HSE06 run on monoclinic Y₂Mo₄O₁₅ [P2₁/c], Co-for-Mo substitution (Co(Mo)), on the 4e position, fractional coordinates 0.12, 0.1, 0.16 finished: transition level ε(2-/3-) measured from the VBM = 4.05 eV, transition level ε(2-/3-) measured down from the CBM = 0.75 eV
HSE06+SOC run on In₀.₈₁₂₅Ga₀.₁₈₇₅As₀.₈₇₅Sb₀.₁₂₅–Al₀.₈₇₅Ga₀.₁₂₅As₀.₀₆₂₅Sb₀.₉₃₇₅ heterointerface, coherently strained to (001)-oriented InAs finished: electron barrier from In₀.₈₁₂₅Ga₀.₁₈₇₅As₀.₈₇₅Sb₀.₁₂₅ into Al₀.₈₇₅Ga₀.₁₂₅As₀.₀₆₂₅Sb₀.₉₃₇₅ = 1.32 eV, hole barrier from In₀.₈₁₂₅Ga₀.₁₈₇₅As₀.₈₇₅Sb₀.₁₂₅ into Al₀.₈₇₅Ga₀.₁₂₅As₀.₀₆₂₅Sb₀.₉₃₇₅ = -0.0946 eV, calculated band gap E_g of In₀.₈₁₂₅Ga₀.₁₈₇₅As₀.₈₇₅Sb₀.₁₂₅ = 0.177 eV, calculated band gap E_g of Al₀.₈₇₅Ga₀.₁₂₅As₀.₀₆₂₅Sb₀.₉₃₇₅ = 1.41 eV
MS-PBEl run on trigonal Pd₃Si₂ [P-3m1] finished: volume = 15 Å3/atom
r²SCAN+rVV10 shifted to the HSE06 gap run on triclinic C₁₁H₁₂CuMoN₂O₉P₂ [P-1] finished: E_onset (direct absorption, α = 1/μm) = 4.03 eV, calculated energy difference ΔE (absorption onset minus band gap) = 0.34 eV, E_onset (direct absorption, α = 10/μm) = 4.38 eV, direct absorption coefficient at 589 nm = 0.00 per μm, ideal PCE at 0.5 μm absorber thickness (direct transitions only) = 0.1 %
HSE06 run on monoclinic Cs₅ClF₄ [C2/m] finished: calculated electronic band gap = 6.7 eV
r2SCAN run on orthorhombic LuNiSi₃ [Cmmm] finished: imaginary part of the dielectric constant due to interband transitions at 3 eV = 17, imaginary part of the dielectric constant due to interband transitions at 5 eV = 12
GLLB-SC run on monoclinic BaGe₃Te₄ [Pm], +0.75% (100) biaxial strain finished: calculated electronic band gap = 1.1 eV
PBEsol run on orthorhombic MgIn₃Sn₂ (010) surface [Cmmm], t_film = 7.1 Å (remark: doubtful) finished: average DOS within approximately ±0.2 eV of the Fermi level = 0.560 states/eV per atom
r²SCAN+rVV10 run on monoclinic Ba₂GeP₂ [P2₁/c] finished: ΔE(VB1–VB2) = 0.00 eV
r2SCAN run on rhombohedral Bi₃Cu₂Sb₃O₁₄ (10-11) surface [R-3m] finished: surface formation energy = 1.1 J m⁻²
r2SCAN run on hexagonal Y₃RhIn₃Ge₂ [P-62m] finished: rigidity modulus = 58.9 GPa, Young's modulus E = 145 GPa, Poisson's ratio = 0.23, density = 7.24 g/cm³, inverse volume compressibility = 90.2 GPa, elastic anisotropy (universal index) = 0.20
r²SCAN+rVV10 run on monoclinic Cs₂La₂CeS₆ [C2/m] finished: Cs a-axis RMS displacement at 298 K = 0.168 Å, rms displacement u_rms of Cs along [010] at T = 298 K = 0.170 Å, u_rms of Cs along c at 298 K = 0.126 Å, La a-axis RMS displacement at 298 K = 0.091 Å, rms displacement u_rms of La along [010] at T = 298 K = 0.090 Å, u_rms of La along c at 298 K = 0.129 Å
r²SCAN+rVV10 run on orthorhombic Cs₅Nb₂S₄Br₉ [Immm] finished: m_e*[100] = 1.9 mₑ
r²SCAN+rVV10 with HSE06 band edges run on PtS₂(0001) [P-3m1]/GeTe(11-20) [R3m] heterostructure finished: hole barrier from PtS₂ into GeTe = -0.788 eV, electron barrier from GeTe into PtS₂ = -0.293 eV
PBEsol+D3(BJ) run on monoclinic SrCuBiS₃ (010) surface [P2₁/m], t_film = 7.9 Å finished: valence band maximum below the vacuum level = 4.4 eV
r2SCAN run on orthorhombic Ag₃PdF₈ [C222] finished: net magnetic moment μ = 0.1 μ_B/atom
r2SCAN run on HfO2 [Pmn21] (remark: without LO-TO splitting) finished: highest-frequency Γ mode without LO–TO splitting = 691 cm⁻¹; vs measured: HfO2 (P21/c): highest zone-centre phonon = 773 cm⁻¹ (Raman scattering)
r2SCAN run on tetragonal Sc₄CoNi₂ [I4/mmm] finished: bandwidth of hyperbolic dispersion = 0.00 eV, C* (CIE L*C*h) = 2, L* = 69.9, CIELAB a* = 1, CIE 1976 colour parameter b* = -1, minimum plasma frequency over polarization directions = 2.51 eV
r2SCAN run on orthorhombic La₄Ni₃Rh [Pmm2] finished: volume = 23 Å3/atom
r²SCAN+U+rVV10 run on Rb3K3CrBr8 [C2/m] finished: net magnetic moment μ = 0.3 μ_B/atom
r2SCAN run on U2In3Sn3 [Pmmm] finished: worst-axis resistivity scaling figure of merit ρ_0 × λ = 15.0 ×10⁻¹⁶ Ω m²
r2SCAN run on alpha-Ga4GeO8 [C2/m], at 300 K finished: lattice contribution to the thermal conductivity parallel to a = 9.3 W m-1 K-1, lattice thermal conductivity κ_l in the b direction = 23 W m-1 K-1, κ_L along c = 12 W m-1 K-1
r2SCAN run on tetragonal PdInTaO₆ [P4₂nm], temp. 600 K finished: lattice contribution to the thermal conductivity = 7.3 W m-1 K-1, monoisotopic lattice thermal conductivity = 7.4 W m-1 K-1, polycrystalline lattice thermal conductivity (100 nm grain size) = 4.9 W m-1 K-1, phonon thermal diffusivity = 2.3 mm²/s, C_V/V = 3.25 MJ/(m³ K), C_v-weighted anharmonic phonon linewidth as % of frequency = 2.6
r²SCAN+rVV10 run on BaGa2Te4 [P4/nbm], at 300 K finished: frequency at 50% cumulative lattice thermal conductivity for 100 nm grains = 37 cm⁻¹, frequency at 90% cumulative lattice thermal conductivity for 100 nm grains = 109 cm⁻¹